{"formula": "Pd9Pt2Ag", "sg": "#123", "xc": "DFT (r2SCAN)", "average volume per atom [Å^3/atom]": 15.2}
{"formula": "TlTeS", "sg": "P1", "case": "+0.75% biaxial strain in the (001) plane", "xc": "rev-vdW-DF2", "average volume per atom [Å^3/atom]": 30.9}
{"formula": "Ba3HfS5", "sg": "#140", "xc": "r2SCAN+rVV10", "average volume per atom [Å^3/atom]": 28.4}
{"formula": "gadolinium gallium garnet (Gd3Ga5O12)", "sg": "#230", "xc": "PBE0", "average volume per atom [Å^3/atom]": 11.9, "expt.": "volume 11.87 Å³/atom (diffraction)"}
{"formula": "HfZrTa4Mo2C6", "sg": "#6", "xc": "hybrid DFT (HSE06)", "average volume per atom [Å^3/atom]": 12.3}
{"formula": "Rb3HgZn2F9", "sg": "#164", "xc": "DFT (r2SCAN)", "average volume per atom [Å^3/atom]": 15.2}
{"formula": "ScNbRu4", "sg": "#216", "xc": "hybrid DFT (HSE06)", "average volume per atom [Å^3/atom]": 15.5}
{"formula": "ErCu2In", "sg": "#225", "xc": "DFT (r2SCAN)", "average volume per atom [Å^3/atom]": 17.4, "expt.": "volume 17.58 Å³/atom (diffraction)"}
{"formula": "C5H11NO", "sg": "Fdd2", "xc": "r2SCAN+rVV10", "average volume per atom [Å^3/atom]": 7.7, "expt.": "volume 8.20 Å³/atom (100 K, diffraction)"}
{"formula": "LaRuCoAs2", "sg": "#119", "xc": "BLYP", "average volume per atom [Å^3/atom]": 20.1}
{"formula": "NaLiNpO4", "sg": "#74", "xc": "r2SCAN+U", "average volume per atom [Å^3/atom]": 13.4}
{"formula": "R-niobia", "sg": "#12", "case": "uniaxially strained by -1% along [001]", "xc": "HISS", "average volume per atom [Å^3/atom]": 13.6, "expt.": "unstrained Nb2O5 (C2/m): volume 14.64 Å³/atom (diffraction)"}